DFT (PBEsol) predicts that MgHgS2 [P-4m2] (+2% biaxial strain in the (001) plane) has a longitudinal speed of sound in a polycrystal of 3.932 km/s, a transverse speed of sound in a polycrystal of 1.831 km/s and an elastic Debye temperature of 212.7 K.

hybrid DFT (HSE06) gives NaCuSe [P4/nmm] a volume of 19 Å³/atom. Measurements on it find a volume of 19.11 Å³/atom (diffraction).

DFT (PBEsol) predicts that MgPt2Sn2 [P-4m2] has a density of 9.30 g/cm³ and a states at Fermi level of 0.50 per eV per atom.

DFT (r2SCAN) predicts that BaNb2O6 (barium metaniobate) [P-3c1] (NSP calculation) has a density of 4.94 g/cm³ and a cohesive energy of 6.64 eV/atom. When BaNb2O6 (phase not stated) is measured, the density is 5.44 g/cm³.

DFT (PBEsol) predicts that K2PbWF12 [Cmmm] (remark: doubtful: it includes the strain energy of another functional's geometry) has a formation energy of -2.5 eV/atom.

DFT (PBEsol) predicts that Al3N2P [P3m1] has a volume of 13 Å³/atom.

a fit to the RPA's screening (on r2SCAN's bands) gives (NH4)2(Br3)Br [P-42m] an inverse range of the screening of 1.14 Å⁻¹.

HSE06@PBE predicts that 3C-gallium monophosphide (under biaxial strain of +1.6% in the (001) plane) has a computed smallest direct gap of 2.497 eV. In the lab, unstrained GaP (zincblende, F-43m) shows a smallest direct gap of 2.89 eV (0 K).

hybrid DFT (HSE06) gives InSCl [P2_1/m] a computed least direct gap of 2.97 eV.

r2SCAN+rVV10 gives Rb2O2·2H2O [Immm] a magnetic moment of 0.0 μB/atom.

DFT (r2SCAN) predicts that BeHBO3 [Cc] has a magnetic moment of 0.0 μB/atom.

DFT (r2SCAN) predicts that Sr3SnN [Pm-3m] has a formation energy of -0.8 eV/atom.

r2SCAN+U gives V2SiO4 [Pmma] a density of 4.36 g/cm³ and an energy above competing phases of 80 meV/atom.

DFT (r2SCAN) gives CsAsF6 (caesium hexafluoroarsenate) [R-3] a formation energy of -2.7 eV/atom.

DFT (PBEsol) gives rutile (titanium(IV) oxide) a mean electronic relative permittivity of 7.957 and a long-wavelength refractive index (mean over directions) of 2.821. In experiments on it, the electronic permittivity is 7 (rutile) and the refractive index is 2.58 (rutile, single crystal, at 633 nm).

DFT (PBE) predicts that Heusler Ni2MnSn [Fm-3m] has a magnetic moment of 1.0 μB/atom. Experiment gives it a saturation moment per atom of 1.01 μB (Heusler, 10 K).